1. orthorhombic lithium indium selenide, Sn-on-In substitution (SnIn): DD-RSH-CAM (0/+1) donor level above the valence band 2.50 eV, (0/+1) donor level below the conduction band 0.80 eV, (-1/0) acceptor level above the valence band 2.55 eV, (-1/0) acceptor level below the conduction band 0.76 eV
2. Bi$_{4}$Sb$_{3}$Te [Pm, monoclinic]: GGA-PBEsol electrical resistivity of a square nanowire 8 nm wide at 300 K 34.1 micro-ohm cm
3. Rh$_{4}$Sb$_{3}$SnTi$_{4}$ [P-43m, cubic]: RPBE E$_{ads}$ of OH (RPBE) -0.81 eV
4. Tl2SnCl6 [Fm-3m], +1.5% biaxial strain in the (001) plane: DFT-LDA conduction-band effective mass 0.35 m_0
5. Co$_{4}$O$_{8}$Yb [C2/m, monoclinic]: r2SCAN+U cell volume per atom 10.9 Å³/atom
6. monoclinic hafnia [P2$_{1}$/c, monoclinic], Ba-on-Hf substitution adjacent to a Ta-on-Hf substitution (BaHf–TaHf): HSE (remark: the host may rearrange around Ba_Hf–Ta_Hf(+2); a lower state of Ba_Hf–Ta_Hf(+2) may be missing; the host may rearrange around Ba_Hf–Ta_Hf(+1)) (+1/+2) double donor level above the valence band 0.53 eV, (+1/+2) double donor level below the conduction band 5.16 eV
7. TlLuTe2 [R-3m], N on Te's site, in the growth that favours it most: r2SCAN+rVV10 with HSE06 band edges formation energy with the Fermi level at midgap 0.80 eV
8. NbRh$_{6}$TiTl$_{4}$ [Cmmm, orthorhombic]: PET-MAD-S 1.6 (machine-learned potential) (remark: without LO-TO splitting) ω$_{max}$(Γ) 301 cm-1
9. Sr2CuInO3Te [P4/nmm]: HSE lowest optical-branch frequency at the BZ center (negative for an imaginary mode) -76.36 cm-1
10. BeK$_{4}$P$_{2}$ [R-3m, rhombohedral]: r2SCAN+rVV10 average vibrational frequency of the potassium atoms 104 cm-1, average vibrational frequency of the beryllium atoms 478 cm-1, average vibrational frequency of the phosphorus atoms 192 cm-1
11. cubic yttria [Ia-3, cubic], N-on-O substitution adjacent to an Y vacancy defect (NO–VY): r²SCAN association energy (($\mathrm{N_{O}}$–$\mathrm{Vac_{Y}}$)$^{••••}$ formed from $\mathrm{N_{O}}^{••••}$ + $\mathrm{Vac_{Y}}^{×}$, positive means attraction) 4.75 eV, association energy (($\mathrm{N_{O}}$–$\mathrm{Vac_{Y}}$)$^{••}$ formed from $\mathrm{N_{O}}^{••}$ + $\mathrm{Vac_{Y}}^{×}$, positive means attraction) 5.61 eV, association energy (($\mathrm{N_{O}}$–$\mathrm{Vac_{Y}}$)$^{•}$ formed from $\mathrm{N_{O}}^{••}$ + $\mathrm{Vac_{Y}}$′, positive means attraction) 5.47 eV, association energy (($\mathrm{N_{O}}$–$\mathrm{Vac_{Y}}$)$^{×}$ formed from $\mathrm{N_{O}}^{×}$ + $\mathrm{Vac_{Y}}^{×}$, positive means attraction) 4.45 eV, association energy (($\mathrm{N_{O}}$–$\mathrm{Vac_{Y}}$)′′′ formed from $\mathrm{N_{O}}^{×}$ + $\mathrm{Vac_{Y}}$′′′, positive means attraction) 0.06 eV
12. Cu2MoSe4 [I-42m]: r2SCAN+rVV10 ΔE$_{f}$ -0.39 eV per atom
13. In$_{3}$Pd$_{12}$Zr [P4/mmm, tetragonal]: r²SCAN interband contribution to ε$_{2}$ at 3 eV 13, interband contribution to ε$_{2}$ at 5 eV 6.2
14. As$_{4}$Ga$_{4}$SZn [R3m, rhombohedral], at 600 kelvin: r²SCAN median phonon MFP for thermal transport 85 nm, median phonon group velocity (heat-carrying modes) 2.6 km/s, median phonon lifetime (heat-carrying modes) 32 ps
15. Rh4Al [I4/m]: r²SCAN (remark: metallic, and in good metals electrons carry most of the heat) bulk/shear modulus ratio 2.21, v$_{l}$ 6.11 km/s, transverse sound velocity 3.24 km/s, mean sound velocity v$_{m}$ 3.62 km/s, Debye characteristic temperature 451 K, amorphous limit of the lattice thermal conductivity 1.2 W/m·K
16. KBa2Br5 [Immm]: r2SCAN+rVV10 cell volume per atom 38.3 Å³/atom
17. Li2O [P42/mnm]: OFR2 cell volume per atom 9.4 Å³/atom [measured: Li2O (Fm-3m): volume 8.23 Å³/atom (diffraction)]
18. calcium monophosphide (CaP) [P-6m2, hexagonal]: r²SCAN m*$_{DOS}$ (electrons) 0.63 m_0, effective density of states in the conduction band at 300 K 1.3e+19 cm⁻³, energy separation to the next conduction band 2.17 eV, effective mass of holes 0.59 m_0, m$_{dh}$* 0.92 m_0, effective density of states in the valence band at 300 K 2.2e+19 cm⁻³
19. C$_{4}$O$_{2}$S$_{4}$ [P2$_{1}$/c, monoclinic], under an applied pressure of 1 GPa: HSE06+D3 cell volume per atom 16.3 Å³/atom [measured: C4O2S4 (P21/c) at ambient pressure: volume 17.27 Å³/atom (293 K, diffraction)]
20. Ag$_{8}$Al [I4/mmm, tetragonal]: PET-OMat-S (machine-learned potential) cell volume per atom 17.5 Å³/atom
21. HgK$_{2}$Se$_{4}$Sn [I-42m, tetragonal]: r2SCAN+rVV10 cell volume per atom 28.0 Å³/atom [measured: volume 28.27 Å³/atom (diffraction)]
22. In$_{4}$MgSe$_{8}$Sn [R3m, rhombohedral], at 300 kelvin: r2SCAN+rVV10 median phonon MFP for thermal transport 47 nm, median phonon group velocity (heat-carrying modes) 1.9 km/s, median phonon lifetime (heat-carrying modes) 26 ps
23. SrIrO3 [Imma]: PET-OMat-S (machine-learned potential) lowest optical-branch frequency at the BZ center (negative for an imaginary mode) 80.64 cm-1
24. potassium hexafluoroiridate(IV) (K$_{2}$IrF$_{6}$) [P-3m1, trigonal]: r²SCAN spacing between the uppermost valence band and the next one of like spin 0.00 eV
25. C$_{4}$Ca$_{3}$Co [C2/m, monoclinic], (100) in-plane biaxial strain of +1%, no out-of-plane cell relaxation: PET-OMat-S (machine-learned potential) (remark: doubtful: it relaxed to a cell whose proportions differ from the given one's by over 8%) E$_{strained}$ − E$_{unstrained}$ 1.368 meV atom⁻¹, mean biaxial stress (tension positive) 1.358 GPa
26. BGeLiO$_{4}$ [I-4, tetragonal]: r²SCAN bulk elastic modulus 98 GPa
27. Ni$_{8}$Ti [I4/mmm, tetragonal]: GGA-PBEsol density of states within about 0.4 eV of the Fermi energy 1.303 states/eV per atom, spin polarisation near the Fermi level -26.50 %, largest local spin magnetic moment μ$_{spin}$ 0.290 Bohr magnetons
28. AlFe$_{4}$Ge [C2/m, monoclinic]: PBEsol+DMFT at 600 K with a fixed double counting, paramagnetic gap in the paramagnetic DMFT spectral function 0.0 eV, largest DMFT instantaneous on-site magnetic moment (z component) 2.30 Bohr magnetons, max. long-lived local moment m$_{z}$ (DMFT, PM phase) 1.80 Bohr magnetons
29. AgBaGdSe$_{3}$ [Cmcm, orthorhombic]: r2SCAN+rVV10 electric field gradient (EFG) V$_{zz}$ at gadolinium nuclei 4.86 ×10²¹ V/m², EFG asymmetry (Gd) 0.11, absolute value of eQV_zz/h at the gadolinium nucleus 149 MHz, highest Gd NQR frequency 74.7 MHz
30. CuMoO$_{6}$Te [P-42$_{1}$m, tetragonal]: r2SCAN+U+rVV10 energy above the hull (EAH) 58 meV atom⁻¹, mass density 5.51 g cm⁻³, heat of formation with spin-orbit effects included -1.361 eV per atom
31. wurtzite BeSe [P63mc], F on Se's site: DD-RSH-CAM (0/+1) donor level above the valence band 3.14 eV, (0/+1) donor level below the conduction band 1.43 eV, (-1/0) acceptor level above the valence band 3.16 eV, (-1/0) acceptor level below the conduction band 1.41 eV
32. TlIn5S7 [P21/m], temperature: 900, bands: hse06, carriers: holes, doping: 19: AMSET without the carriers' screening of phonons (r2SCAN's bands fitted to HSE06's, with spin-orbit coupling) hole mobility at 900 K (AMSET) 5 cm²/(V s), AMSET hole mobility along the second-best axis at 900 K 6 cm²/(V s), fraction of hole scattering due to polar phonons in the pure crystal at 900 K 96 %, hole POP scattering rate at 900 K (undoped crystal) 449.7 per ps, AMSET-calculated mobility at 900 K for a hole concentration of 10¹⁹ cm⁻³ 5 cm²/(V s), AMSET electrical conductivity at 900 K for a hole concentration of 10¹⁹ cm⁻³ 8 S/cm